DFT results

formula, space group, theory, longitudinal elastic wave velocity [km/s], transverse speed of sound [km/s], Debye characteristic temperature [K], measured
Ti3AlC2, P63/mmc, optB88-vdW, 8.78, 5.46, 766, "longitudinal speed of sound = 8.88 km/s (polycrystal, ultrasonic pulse-echo), transverse speed of sound = 5440 m/s (312 MAX phase), Debye temperature = 758 K (polycrystal, from elastic constants, ultrasonic pulse-echo)"